r²SCAN shifted to the HSE06 gap predicts that monoclinic BeCaKF5 in No. 15 has a long-wavelength refractive index of 1.37, an electronic part of the relative permittivity (ε_el) of 1.87, a refractive index at a wavelength of 589 nm of 1.37, a static electronic birefringence of 0.013, a Δn(589 nm) of 0.013 and a ν_d of 110.
r²SCAN+rVV10 gives orthorhombic GaBa3O in No. 62 a DOS(E_F) of 0.85 per eV per atom.
DFT (PBEsol) predicts that tetragonal AgMgKTe2 in No. 119 (remark: without LO-TO splitting) has a maximum zone-center phonon frequency (no LO-TO splitting) of 258 1/cm.
vdW-DF-cx gives trigonal Ti4TaS6Se4 in No. 156 an electronic DOS in a window of about ±0.4 eV centered on the Fermi energy of 0.361 states/eV per atom.
r2SCAN meta-GGA predicts that orthorhombic Sn7Cu2La3 in No. 65 has a crystallographic density D_x of 7.44 g/cm3.
r2SCAN meta-GGA gives V6WGe in Pm-3 an electrical resistivity at 300 K of 94.3 μΩ·cm.
r2SCAN meta-GGA predicts that tetragonal Ru2NpGd in No. 123 has a distance between the nearest neptunium and ruthenium atoms of 2.84 Å and a distance between the nearest gadolinium and ruthenium atoms of 3.07 Å.
HSE06 hybrid DFT gives cubic Pu2CeN4 in No. 227 a calculated smallest direct gap of 1.04 eV.
PBEsol+DMFT predicts that trigonal CrCsS2O8 in No. 147 has a largest persistent d-electron local moment in the paramagnet of 2.942 Bohr magnetons and a largest instantaneous d-shell magnetic moment of 3.075 Bohr magnetons.
r2SCAN meta-GGA gives Ba2CaMg9 in R-3m a CIE 1976 lightness of 85, a CIE a* of 1, a CIE 1976 b* coordinate of 0.00 and a CIELAB chroma C* of 1.
r²SCAN+rVV10 predicts that a (100)-oriented anti-PbCl2-type rubidium sulfide surface has a surface energy per unit area of 0.34 J m-2.
r2SCAN meta-GGA gives trigonal PuPdSrO6 in No. 163 a mean atomic volume of 14.9 Å^3/atom.
HSEsol gives a neutral Ga vacancy (12-fold site) in ZrFeGa5 in P4/mmm (28-atom cell) an electronic DOS in a window of about ±0.4 eV centered on the Fermi energy of 0.302 states/eV per atom.
r2SCAN meta-GGA gives trigonal PtTlKF6 in No. 163 a principal EFG component V_zz at the K site of 1.84 ×10²¹ V/m², an electric field gradient asymmetry η at the potassium nucleus of 0.00, a magnitude of the K quadrupole coupling constant of 2.68 MHz, a highest zero-field quadrupole resonance frequency of the K nuclei of 1.34 MHz, a principal EFG component V_zz at the Tl site of 6.57 ×10²¹ V/m² and an electric field gradient asymmetry η at the thallium nucleus of 0.00.
r2SCAN meta-GGA predicts that Cu2MnTiS4 in Fmm2 has a S-wave velocity of the polycrystalline material of 2.317 km/s and a θ_D from elastic constants of 290.6 K.
PET-OMat-S (machine-learned potential) gives hexagonal NiCu3Mo2 in No. 187 an elastic constant C11 of 228.7 GPa, an elastic constant C12 of 230.8 GPa, an elastic constant C13 of 93.53 GPa, an elastic constant C33 of 303.2 GPa and an elastic constant C44 of 59.72 GPa.
r²SCAN+rVV10 gives monoclinic C3H6Cl4CuN2O in No. 14 a C46 of 2.3 GPa.
HSE06 hybrid DFT predicts that La(SeO4)F in C2/m has a calculated energy gap of 6.42 eV.
r²SCAN+D3(BJ) predicts that a (110)-oriented tetragonal AgTaHf surface in No. 129 (14.4 Å thin film) has a workfunction of 4.48 eV.
GFN1-xTB (tight binding) gives BP in P-6m2 (-2% uniaxial strain along [1-100]) an E_strain of 7.132 meV per atom and an axial stress under uniaxial loading (tensile positive) of -7.182 GPa.
r²SCAN+rVV10 gives monoclinic C9H14N4O3 in No. 7 an average electron effective mass of 5.50 m_0.
r²SCAN+U gives rhombohedral Ni2SrTeO6 in No. 146 a G of 60.3 GPa, an E-modulus of 158 GPa, a Poisson ratio (ν) of 0.31, a crystallographic density D_x of 5.94 g/cm3, a modulus of hydrostatic compression of 137 GPa and an A^U of 0.31.
DFT (PBEsol) predicts that monoclinic Sc4La4SeS in No. 12 (lattice fixed to that of La4Al4SeS) has a frequency of the lowest Γ-point optical mode (negative values denote imaginary frequencies) of -49.50 1/cm.
r²SCAN+rVV10 predicts that Na2Sr2US6 in C2/m has an avg. Bader vol. (Na) of 9.7 Å3, an avg. Bader vol. (Sr) of 18.8 Å3, an avg. Bader vol. (U) of 17.4 Å3 and an avg. Bader vol. (S) of 35.0 Å3.
r²SCAN with HSE06 band edges gives lanthanum substituting for calcium (La_Ca) in trigonal Ca3SeS2 in No. 164 (2d (1/3, 2/3, z) with z = 0.33, growth limit where the defect's ΔH_f is lowest) a defect formation energy E^f for a mid-gap Fermi level of -0.68 eV.
r2SCAN meta-GGA predicts that monoclinic Co2La3Ge4 in No. 12 has a partial DOS of La 5d states at E_F per eV and La atom of 0.64, a partial DOS of La 4f states at E_F per eV and La atom of 0.058, a partial DOS of Co 3d states at E_F per eV and Co atom of 0.90, a partial DOS of Ge 4s states at E_F per eV and Ge atom of 0.016 and a partial DOS of Ge 4p states at E_F per eV and Ge atom of 0.20.
r²SCAN+rVV10 gives triclinic C19H13N3 in No. 2 an avg. Bader vol. (C) of 11.8 Å3, an avg. Bader vol. (H) of 6.4 Å3 and an avg. Bader vol. (N) of 12.7 Å3.
r2SCAN meta-GGA predicts that Ba4Sn2O in P21/m has a worst-axis resistivity scaling figure of merit ρ_0 × λ of 549 ×10⁻¹⁶ Ω m².
r2SCAN meta-GGA gives tetragonal Pt3PdZr2Si4 in No. 115 a distance between the nearest platinum and silicon atoms of 2.33 Å, a distance between the nearest palladium and silicon atoms of 2.42 Å and a distance between the nearest zirconium and silicon atoms of 3.12 Å.
r²SCAN+rVV10 gives Zr3Al3C5(0001) deposited on Ga2AsP(100) [zincblende (110)] a shortest nearest-neighbour distance across the interface of 2.36 Å and an interfacial dipole shift of -1.63 eV.
r²SCAN+U+rVV10 shifted to the HSE06 gap predicts that RbFe2SnBr8 in P1 has a calculated absorption onset energy minus bandgap of 0.05 eV, a direct absorption onset at α = 10 μm⁻¹ of 2.99 eV, an α at 589 nm (direct transitions only) of 0.72 per μm and a theoretical maximum power conversion efficiency of a 0.5 μm thick solar cell from direct absorption of 17.3 %.
DFT (PBEsol) predicts that monoclinic SrIn2O4 (strontium indate) in No. 11 has an ε(0) of 13.0. As measured, SrIn2O4 (Pnma) has a static permittivity of 12.3 (polycrystal, 96.5% dense, microwave dielectric measurement).